DFT results

Dy3Er2S6 (C2/m)
functional: r²SCAN
density: 6.87 g/cm³
energy above competing phases: 3 meV/atom
states at Fermi level: 0.34 per eV per atom

CaCo2Si2N (I4/mmm)
functional: r²SCAN
quadrupole coupling size (N): 0.315 MHz
highest NQR line (N): 0.236 MHz

VMoCo6 (P4/mmm)
functional: r²SCAN with spin–orbit coupling
magnetic hardness parameter: 0.61
bound on the energy product: 27 kJ/m³
spin magnetisation: 0.37 T

Na2Cd12Se2S13 (P1)
functional: r²SCAN+rVV10
volume: 24.7 Å³ per atom

fluorite-type HgF2
functional: r²SCAN
volume: 14.3 Å³ per atom
observed: volume = 14.17 Å³/atom (diffraction)

Mn2IrSi (F-43m)
functional: r²SCAN
states at the Fermi level per eV per atom of its element (Mn 3d): 0.62
states at the Fermi level per eV per atom of its element (Ir 5d): 0.58
states at the Fermi level per eV per atom of its element (Si 3p): 0.35

ordered Sr0.5Ca0.5Sn3 (R-3m)
functional: r²SCAN
quadrupole coupling size (Ca): 0.231 MHz
highest NQR line (Ca): 0.050 MHz

Ta2InC (R3m)
functional: HSE06
remark: without LO-TO splitting
highest zone-center phonon frequency: 674 cm⁻¹